Computed values

tetragonal Ba$_{5}$Gd$_{8}$Co$_{4}$O$_{21}$ in I4/m, tetragonal
functional: r²SCAN+U
largest spin magnetic moment in an atom-centered sphere: 6.87 Bohr magnetons
energy difference E$_{non}$-AM − E$_{AM}$ between the most stable non-altermagnetic and altermagnetic orders: -1.1 meV per magnetic atom

tetragonal Ti$_{3}$AuGa$_{2}$ in P4/mmm, tetragonal
functional: DFT (r2SCAN)
largest spin magnetic moment in an atom-centered sphere: 0.52 Bohr magnetons

orthorhombic HfNbMn in Imma, orthorhombic
functional: DFT (r2SCAN)
largest spin magnetic moment in an atom-centered sphere: 2.98 Bohr magnetons
energy difference E$_{non}$-AM − E$_{AM}$ between the most stable non-altermagnetic and altermagnetic orders: -83 meV per magnetic atom

orthorhombic Sr$_{2}$MnNbO$_{6}$ in Pnma, orthorhombic
functional: r²SCAN+U
largest spin magnetic moment in an atom-centered sphere: 3.29 Bohr magnetons
energy difference E$_{non}$-AM − E$_{AM}$ between the most stable non-altermagnetic and altermagnetic orders: -16 meV per magnetic atom

hexagonal V$_{2}$Cu$_{3}$Sb$_{4}$ in P6$_{3}$/mmc, hexagonal
functional: DFT (r2SCAN)
largest spin magnetic moment in an atom-centered sphere: 1.38 Bohr magnetons
average spin splitting within 1 eV below the valence band maximum: 0.029 eV
mean spin-splitting energy over the first 1 eV of the unoccupied bands: 0.036 eV
max. current spin polarization P$_{max}$: 0.0 %
energy difference E$_{non}$-AM − E$_{AM}$ between the most stable non-altermagnetic and altermagnetic orders: 3.9 meV per magnetic atom

KCrP2S7 in C2
functional: DFT (r2SCAN)
largest spin magnetic moment in an atom-centered sphere: 2.72 Bohr magnetons

monoclinic MnPdAu in Cm, monoclinic
functional: DFT (r2SCAN)
largest spin magnetic moment in an atom-centered sphere: 4.16 Bohr magnetons

rhombohedral Zr$_{2}$Mo$_{3}$Cr in R$\bar{3}$m, rhombohedral
functional: DFT (r2SCAN)
largest spin magnetic moment in an atom-centered sphere: 2.31 Bohr magnetons

Gd2P3N7 in P-421m
functional: DFT (r2SCAN)
largest spin magnetic moment in an atom-centered sphere: 6.88 Bohr magnetons
average spin splitting within 1 eV below the valence band maximum: 0.024 eV
mean spin-splitting energy over the first 1 eV of the unoccupied bands: 0.007 eV
energy difference E$_{non}$-AM − E$_{AM}$ between the most stable non-altermagnetic and altermagnetic orders: 0.1 meV per magnetic atom

tetragonal MnCoPt$_{6}$ in P4/mmm, tetragonal
functional: DFT (r2SCAN)
largest spin magnetic moment in an atom-centered sphere: 4.13 Bohr magnetons

orthorhombic ZrCoZn$_{2}$ in Pmmn, orthorhombic
functional: DFT (r2SCAN)
largest spin magnetic moment in an atom-centered sphere: 1.22 Bohr magnetons

triclinic Co$_{2}$As$_{2}$O$_{7}$ in P$\bar{1}$, triclinic
functional: r²SCAN+U
largest spin magnetic moment in an atom-centered sphere: 2.63 Bohr magnetons

monoclinic Y$_{3}$CoCu in C2/m, monoclinic
functional: DFT (r2SCAN)
largest spin magnetic moment in an atom-centered sphere: 1.05 Bohr magnetons

Ta6Fe7 in R-3m
functional: DFT (r2SCAN)
largest spin magnetic moment in an atom-centered sphere: 2.60 Bohr magnetons

triclinic Mg$_{3}$Fe$_{2}$O$_{5}$ in P$\bar{1}$, triclinic
functional: r²SCAN+U
largest spin magnetic moment in an atom-centered sphere: 3.43 Bohr magnetons

cubic Ca$_{3}$Co$_{4}$Sn$_{4}$ in I$\bar{4}$3m, cubic
functional: DFT (r2SCAN)
largest spin magnetic moment in an atom-centered sphere: 1.20 Bohr magnetons
energy difference E$_{non}$-AM − E$_{AM}$ between the most stable non-altermagnetic and altermagnetic orders: -30 meV per magnetic atom

alpha-MnTe in P63/mmc
functional: r²SCAN+rVV10
largest spin magnetic moment in an atom-centered sphere: 4.35 Bohr magnetons
average spin splitting within 1 eV below the valence band maximum: 0.267 eV
mean spin-splitting energy over the first 1 eV of the unoccupied bands: 0.039 eV
energy difference E$_{non}$-AM − E$_{AM}$ between the most stable non-altermagnetic and altermagnetic orders: 40 meV per magnetic atom
experimental value: ordered moment = 4.62 μB (for Mn, at 2 K, by neutron diffraction, on a single crystal)

monoclinic Fr$_{4}$CmO$_{4}$ in C2/m, monoclinic
functional: r²SCAN+rVV10
largest spin magnetic moment in an atom-centered sphere: 5.55 Bohr magnetons

hexagonal K$_{3}$NaOs$_{2}$O$_{9}$ in P6$_{3}$/mmc, hexagonal
functional: DFT (r2SCAN)
largest spin magnetic moment in an atom-centered sphere: 0.35 Bohr magnetons
energy difference E$_{non}$-AM − E$_{AM}$ between the most stable non-altermagnetic and altermagnetic orders: -89 meV per magnetic atom

rhombohedral NbMn$_{3}$ in R$\bar{3}$m, rhombohedral
functional: DFT (r2SCAN)
largest spin magnetic moment in an atom-centered sphere: 3.20 Bohr magnetons

spinel ZnMn$_{2}$O$_{4}$
functional: r²SCAN+U
largest spin magnetic moment in an atom-centered sphere: 3.33 Bohr magnetons
average spin splitting within 1 eV below the valence band maximum: 0.073 eV
mean spin-splitting energy over the first 1 eV of the unoccupied bands: 0.019 eV

tetragonal FeRh$_{3}$ in I4/mmm, tetragonal
functional: DFT (r2SCAN)
largest spin magnetic moment in an atom-centered sphere: 3.33 Bohr magnetons

FrFe2S3 in Cmcm
functional: r²SCAN+rVV10
largest spin magnetic moment in an atom-centered sphere: 3.09 Bohr magnetons
energy difference E$_{non}$-AM − E$_{AM}$ between the most stable non-altermagnetic and altermagnetic orders: -0.6 meV per magnetic atom

monoclinic AuTiF$_{6}$ in C2/m, monoclinic
functional: r²SCAN+U+rVV10
largest spin magnetic moment in an atom-centered sphere: 0.61 Bohr magnetons

orthorhombic VNiSi in Pnma, orthorhombic
functional: DFT (r2SCAN)
largest spin magnetic moment in an atom-centered sphere: 1.33 Bohr magnetons
energy difference E$_{non}$-AM − E$_{AM}$ between the most stable non-altermagnetic and altermagnetic orders: -52 meV per magnetic atom

HfCo6Al5 in Cmmm
functional: DFT (r2SCAN)
largest spin magnetic moment in an atom-centered sphere: 0.79 Bohr magnetons

Ni2P2O7 in C2/m
functional: r²SCAN+U
largest spin magnetic moment in an atom-centered sphere: 1.74 Bohr magnetons

monoclinic Mn$_{2}$TiSe$_{6}$ in C2/m, monoclinic
functional: r²SCAN+rVV10
largest spin magnetic moment in an atom-centered sphere: 3.16 Bohr magnetons

monoclinic Hf$_{2}$CoGa in P2$_{1}$/m, monoclinic
functional: DFT (r2SCAN)
largest spin magnetic moment in an atom-centered sphere: 0.92 Bohr magnetons

CuS3O9 in Cc
functional: DFT (r2SCAN)
largest spin magnetic moment in an atom-centered sphere: 0.72 Bohr magnetons
energy difference E$_{non}$-AM − E$_{AM}$ between the most stable non-altermagnetic and altermagnetic orders: -1.3 meV per magnetic atom

CeRhSi2 in Cmcm
functional: DFT (r2SCAN)
largest spin magnetic moment in an atom-centered sphere: 0.75 Bohr magnetons

trigonal CaMnTe$_{2}$ in P$\bar{3}$m1, trigonal
functional: r²SCAN+rVV10
largest spin magnetic moment in an atom-centered sphere: 4.49 Bohr magnetons